Compound; Space group; Case; Functional; Calculated band gap [eV]; expt.
GaRbSi3O8; P-1, No. 2; -; HSE06; 6.50; -
double perovskite AlNaK2H6; -; -; HSE06; 3.49; -
intermetallic Eu3ScPt4; P4/mmm, No. 123; -; HSE03; 0.00; -
BaGe3O4; P-62c, No. 190; (10-10) in-plane biaxial strain of +2.4%; HSE06; 3.21; -
C3H3BrN2S3; P21/m, No. 11; -; PBEsol0; 2.96; -
ordered Cs2Mg0.5Cd0.5Pb; C2/m, No. 12; -; HSE06; 0.50; -
(11-20)-oriented intermetallic IrCo surface; P-6m2, No. 187; 6.6 Å thick film; r2SCAN; 0.00; -
Cd2GeSe4; P1, No. 1; -; HSE06; 1.17; -
intermetallic Fe5Co6Ga; Cmmm, No. 65; shear strain of +1.5% between the [001] and [010] directions; HSEsol; 0.00; -
RaH4P2O4; Ccce, No. 68; -; HSE06; 6.22; -
Rb6AtCl5; C2/m, No. 12; -; HSE06; 4.97; -
Ag2PS3; P212121; -; HSE06; 2.55; -
PaAlGeO6; P-31c, No. 163; -; HSE06; 4.58; -
intermetallic BaMgAu2; R-3m, No. 166; -; HSE06; 0.00; -
calcium nickel oxide (CaNi4O8); R-3m, No. 166; (0001) in-plane biaxial strain of +1.5%; PBEsol+DMFT; 0.80; -
Li2SrGeS4; I-42m; (100) surface, 6.5 Å film; HSE06; 4.04; bulk Li2SrGeS4 (I-42m): band gap = 3.75 eV (powder, optical absorption edge)